At the r2SCAN level, Eu2 Ga3 Ge1 in P-6m2 shows an enthalpy of formation of -0.7 eV/atom. According to r²SCAN+rVV10, Br1 Cl1 F2 K2 in I4mm has a net magnetization of 0.0 μB/atom. According to MACE-MPA-0 (machine-learned potential), tantalum at the niobium position (Ta<sub>Nb</sub>) (site 2 of 2) in La1 Nb2 O8 Y1 in C2 (substituted fraction x = 1/4) has a substitution energy E<sub>sub</sub> of -0.9 eV. According to r2SCAN, Hf2Au in I4/mmm (+0.8% biaxial strain in the (001) plane) has a volume of 20 Å³ per atom. As measured, unstrained Hf2Au (I4/mmm) has a volume of 20.19 Å³/atom (diffraction). According to SCAN, ordered ZnS<sub>0.5</sub>Se<sub>0.5</sub> in P-4m2 has a volume of 21 Å³ per atom. According to r2SCAN, Ag1 Eu1 F1 Se1 in P4/nmm has a crystal density of 7.53 g cm⁻³, an E<sub>coh</sub> of 4.32 eV/atom and a DOS at the Fermi level of 0.24 per eV per atom. At the PBE level, lanthanum orthoborate (LaBO<sub>3</sub>) in P2<sub>1</sub>2<sub>1</sub>2<sub>1</sub> shows a crystal density of 5.54 g cm⁻³, an energy relative to competing phases of 74 meV atom⁻¹ and an E<sub>coh</sub> of 6.98 eV/atom. When LaBO3 (high-temperature monoclinic, P21/m) is measured, the density is 5.06 g/cm³ (directly measured density). According to revPBE, Cu2 Nb1 Ti1 in Pmmm has an enthalpy of formation of 0.0 eV/atom. According to r2SCAN, H2 K1 O1 Sc1 in P4/mmm has a net magnetization of 0.0 μB/atom. According to HSE06, Ag2BaSiO4 in I-42m has a net magnetization of 0.0 μB/atom. According to PBE, zinc monoselenide (ZnSe) (-2% uniaxial deformation along [001]) has a hole eff. mass (directional harmonic avg.) of 0.206 mₑ, a strain energy of 1.363 meV atom⁻¹ and an applied uniaxial stress (σ > 0 for tension) of -0.896 GPa. In the lab, unstrained ZnSe (zincblende, F-43m) shows a hole mass of 0.6 m_e. According to r2SCAN, Al1 Cl3 La3 in Pm-3m has a lowest principal value of ρ<sub>e</sub>-ph at room temperature from the r2SCAN functional of 30.14 μΩ·cm, a r2SCAN electrical resistivity anisotropy ratio (max/min) of 1, a phonon-limited resistivity at 77 K from the Ziman formula (r2SCAN) of 4.95 μΩ·cm, a temperature coefficient of resistivity (TCR) due to electron-phonon scattering at room temperature, calculated with r2SCAN of 0.36 % per K, a Drude relaxation time at room temperature (r2SCAN) of 27.2 fs and a r2SCAN plasma frequency of 2.44 eV. According to HSE06, Br5 In4 Rb1 in P4/mmm has a calculated smallest direct gap of 2.02 eV. At the a calculation of effective masses (r²SCAN on HSE06's structure, without spin-orbit coupling) level, In2O2(CO3) in P1 shows a hole effective mass in the lightest direction of 2.19 mₑ, a largest principal effective mass of holes of 8.10 mₑ, a splitting between the top two valence bands at the VBM of 0.56 eV, a min[E<sub>CB2</sub>(k) − E<sub>CB1</sub>(k)] for k near the CBM (r2SCAN) of 3.13 eV, a minimum VB1–VB2 splitting over states near the VBM of 0.09 eV and an energy of the lowest opposite-spin conduction state above the conduction band minimum of 0.00 eV. At the LDA level, Al3 Cu1 Ru2 in P4/mmm shows a volume of 13 Å³ per atom. At the PET-OMAD-S (machine-learned potential) level, B1 titanium(IV) carbide (at 12 GPa) shows a polycrystalline shear modulus in the Voigt-Reuss-Hill approximation of 152.2 GPa, a Young's modulus (Voigt–Reuss–Hill average) of 381.0 GPa, a single-crystal elastic constant C11 of 574.2 GPa, a single-crystal elastic constant C12 of 95.76 GPa, a single-crystal elastic constant C44 of 111.6 GPa and an isotropic Poisson ratio (VRH) of 0.251. As measured, TiC (Fm-3m) at ambient pressure has a shear modulus of 186 GPa (single crystal, 298 K, carbon-deficient, C/Ti 0.91). As measured, TiC (cubic, Fm-3m) at ambient pressure has a C11 of 500 GPa (single crystal, 298 K) and a C12 of 113 GPa (single crystal, 298 K). As measured, TiC (face centered cubic, Fm-3m) at ambient pressure has a Poisson's ratio of 0.19. As measured, TiC (fcc, Fm-3m) at ambient pressure has a Young's modulus of 470 GPa. As measured, TiC (halite, Fm-3m) at ambient pressure has a C44 of 178 GPa (single crystal). According to r2SCAN, Al2 Cr1 Fe1 O6 in R3 has a volume of 9 Å³ per atom. At the r²SCAN+rVV10 level, ScNiSi in Pnma shows a net magnetization of 0.0 μB/atom. According to r2SCAN, L11 PtCu (+4.5% uniaxial deformation along [0001]) (remark: doubtful) has a density of electronic states g(E) within roughly 0.2 eV on either side of the Fermi level of 0.380 states/eV per atom. According to r2SCAN, Ge3 Lu1 O9 Rb3 in P1 has a static dielectric constant ε<sub>0</sub> of 9. According to optB88-vdW, Al1 N2 V1 in P-4m2 has a density of electronic states g(E) within roughly 0.2 eV on either side of the Fermi level of 0.616 states/eV per atom, a ⟨v<sub>F</sub>⟩ of 1.664 10⁵ m/s, a spin polarization near E<sub>F</sub> of 50.73 % and a largest local magnetic moment (spin contribution) of 1.527 μB. According to r²SCAN+D4, N3 V1 Zn2 in Cmc2<sub>1</sub> has a net magnetization of 0.0 μB/atom. At the PET-OMat-S (machine-learned potential) level, CdHg2Zn2Te5 in Cm shows an enthalpy of formation of -0.3 eV/atom. At the r²SCAN+rVV10 level, As1 B1 Te3 in Pc shows a crystal density of 4.75 g cm⁻³ and an E<sub>coh</sub> of 3.11 eV/atom. At the r2SCAN level, La1 Li12 Mg16 in I-43m shows a crystal density of 1.61 g cm⁻³, an E<sub>coh</sub> of 1.72 eV/atom and a DOS at the Fermi level of 0.401 per eV per atom. At the PBEsol level, aluminium (Al) shows an incompressibility of 83 GPa. Measurements on it find a bulk modulus of 75 GPa (pure, soft). According to r2SCAN, Mn1 O4 V1 in I4<sub>1</sub>md has a crystal density of 4.94 g cm⁻³, an energy relative to competing phases of 16 meV atom⁻¹, an E<sub>coh</sub> of 5.54 eV/atom and a DOS at the Fermi level of 0.02 per eV per atom. At the PET-OMat-S (machine-learned potential) level, rock-salt CaTe in Fm-3m (+2% biaxial strain in the (001) plane, other dimensions held) shows a strain energy of 7.341 meV atom⁻¹ and a half-trace of the in-plane stress tensor (compression negative) of 1.668 GPa. At the PBEsol level, Cd2 Hf1 Pd2 Ti1 Zn2 in Pmm2 (superlattice, 2/2 stacking) shows a crystal density of 9.928 g cm⁻³, an average nearest-neighbor distance of 2.735 Å, a unit-cell parameter a of 3.124 Å, a length of lattice vector b of 4.630 Å, a lattice constant c of 18.38 Å and an average distance from Ti to its 12 nearest neighbors of 2.869 Å. At the r2SCAN level, matlockite (PbFCl) in P4/nmm shows a volume of 20 Å³ per atom. Measurements on PbFCl (P4/nmm) find a volume of 20.40 Å³/atom (diffraction). According to PBE, Pb6Ge4Te5S5 in R3m has a crystal density of 6.89 g cm⁻³, an energy relative to competing phases of 31 meV atom⁻¹ and an E<sub>coh</sub> of 3.34 eV/atom. At the r2SCAN level, CuFeBr4 in P-42c shows a calculated smallest direct gap of 0.89 eV.